Simulation summary

When Pt6Pd5Si (Cmmm) is calculated with HSE06, the electronic density of states near the Fermi level (within about 0.4 eV) is 0.804 states/eV per atom.
We ran r²SCAN+rVV10 on Bi6TeO12 (R-3) (T/K = 300) and found that its 3rd-order/2nd-order force ratio in percent for thermal displacements with classical statistics is 16, its percent 4-phonon contribution to τ⁻¹ of heat-carrying phonons is 10 and its coherences' conductivity κ_C as a percentage of total lattice thermal conductivity is 16.
We ran the bands' velocities (r²SCAN, with PBEsol's spin-orbit correction) on TiTa6Nb2 (P-3m1) and found that its plasma frequency ω_p (r²SCAN, with any spin-orbit correction) is 4.47 eV.
We ran OFR2 on PtNi4In (P-6m2) and found that its net spin moment is 0.15 μ_B/atom.
We ran r2SCAN on cobaltite (cobalt sulfarsenide) and found that its volume per atom is 14.3 Å³ per atom. Measurements on CoAsS (Pca21) find a volume of 14.49 Å³/atom (diffraction).
When HfTe5 (Cmcm) (-1.5% uniaxial strain along [001]) is calculated with rev-vdW-DF2, the volume per atom is 33.0 Å³ per atom. In experiments on unstrained HfTe5 (Cmcm), the volume is 32.95 Å³/atom (diffraction).
When NaPbFeO4 (Pmc21) is calculated with r²SCAN+U, the convex hull distance ΔE_hull is 27 meV per atom, the mass per unit volume is 6.90 g cm⁻³ and the formation energy with SOC is -1.446 eV atom⁻¹.
We ran r2SCAN on LaMnAl4 (Pmma) and found that its electric field gradient V_zz at La is -4.18 ×10²¹ V/m², its η_Q(La) is 0.40, its modulus of the lanthanum nuclear quadrupole coupling e²Qq/h is 20.8 MHz, its highest nuclear quadrupole resonance frequency of lanthanum is 4.39 MHz, its electric field gradient V_zz at Mn is 2.85 ×10²¹ V/m² and its η_Q(Mn) is 0.18.
We ran r²SCAN+rVV10 on LaBiPdS5 (P21) and found that its ΔH_f is -1.02 eV atom⁻¹.
When TiNi7 (Fm-3m) is calculated with r2SCAN, the reflectance at 450 nm is 62 %, the reflectance at 550 nm is 63 %, the reflectance at 633 nm is 65 % and the reflectance at 650 nm is 65 %.
When silver aluminum sulfide (P3m1) (+1% uniaxial strain parallel to [11-20]) is calculated with HSE06, the unit-cell edge length a is 3.517 Å, the cell length c is 6.841 Å, the mass per unit volume is 4.478 g cm⁻³, the mean nearest-neighbour distance is 2.405 Å, the smallest first-neighbour distance of sulfur is 2.372 Å and the longest S–X distance (X = first-shell neighbor) is 2.748 Å. When unstrained AgAlS2 (chalcopyrite, I-42d) is measured, the density is 3.94 g/cm³. When unstrained AgAlS2 (P3m1) is measured, a = 3.5, c = 6.84 Å (diffraction).
When Ca4Mg3Cu2 (C2/m) is calculated with r2SCAN, the plasma frequency ω_p is 3.94 eV, the v_F,rms is 5.09 ×10⁵ m/s, the ρ_0 × λ is 17.4 ×10⁻¹⁶ Ω m², the min. plasma freq. is 3.32 eV, the max. plasma freq. is 4.28 eV and the resistivity scaling figure of merit ρλ for the best axis is 15.2 ×10⁻¹⁶ Ω m².
We ran r2SCAN on Sr3Al2S6 (Pbam) and found that its computed bandgap energy is 3.12 eV.
We ran r2SCAN on SrLaMg2Co (P4/mmm) (remark: metallic, and in good metals electrons carry most of the heat) and found that its K/μ is 1.48, its longitudinal elastic wave velocity (v_l) is 4.08 km s⁻¹, its S-wave velocity V_S is 2.44 km s⁻¹, its average sound speed v_avg is 2.70 km s⁻¹, its Debye temperature θ_D is 263 K and its minimum lattice thermal conductivity is 0.54 W m⁻¹ K⁻¹.
When electrons in ZnSc2O4 (Fd-3m) is calculated with HSE06 + SOC, the Seebeck coefficient (1e+18 cm⁻³ doping, 600 K) is -484 μV/K, the Seebeck coefficient (1e+19 cm⁻³ doping, 600 K) is -289 μV/K and the Seebeck coefficient (1e+20 cm⁻³ doping, 600 K) is -119 μV/K.
We ran r2SCAN on Al10Si2O19 (Pm) and found that its elastic modulus c11 is 205 GPa, its elastic modulus c12 is 61.6 GPa, its elastic modulus c13 is 82.6 GPa, its elastic modulus c22 is 385 GPa, its elastic modulus c23 is 96.8 GPa and its elastic modulus c33 is 146 GPa.